Calculated properties

Li₂Sr₃Sc₂O₅S₂ (I4/mmm, No. 139)
functional: hybrid DFT (HSE06)
calculated band gap: 4.73 eV

Si₅C (P3m1, No. 156), +1.6% isotropic strain within the (0001) plane
functional: hybrid DFT (HSE06)
calculated band gap: 0.00 eV

ZrTiO4 (Pmc21)
functional: DFT (LDA)
calculated band gap: 2.70 eV
experiment: ZrTiO4 (alloy, Pbcn): band gap = 3.65 eV (diffuse reflectance at room temperature)

CdBrI (P6₃mc, No. 186), under an applied pressure of 4 GPa
functional: DSH
calculated band gap: 3.67 eV

USb₂ (uranium diantimonide) (P4/nmm, No. 129)
functional: HSEsol
calculated band gap: 0.00 eV
experiment: band gap = 0 eV (a metal, no gap)

RbIrS2 (R-3m)
functional: DD-r²SCANH with spin-orbit coupling
calculated band gap: 2.35 eV

TaOI₂ (C2/m, No. 12)
functional: rVV10
calculated band gap: 0.83 eV

C8H24Cl6N2Re (Fm-3m)
functional: hybrid DFT (HSE06)
calculated band gap: 3.30 eV

ordered Sb₂Se₀.₅Te₂.₅ (R3̄m, No. 166)
functional: HISS
calculated band gap: 0.47 eV

Cu3O2 (R-3m)
functional: DFT (r2SCAN)
calculated band gap: 0.00 eV

BePbPAs (I212121), on the lattice of BeSnPAs
functional: DFT (LDA)
calculated band gap: 0.00 eV

K₂RaTa₂O₇ (I4/mmm, No. 139)
functional: hybrid DFT (HSE06)
calculated band gap: 3.43 eV